Simulation summary

Compound, Space group, experimental value, Theory, γ (with SOC) [mJ/(mol K²)]
LaRhSn, P6̄2m, "Sommerfeld coefficient = 11.16 mJ/(mol K²) (from the heat capacity, on a single crystal)", "PBEsol with the coupling to phonons, with spin-orbit coupling", 11.06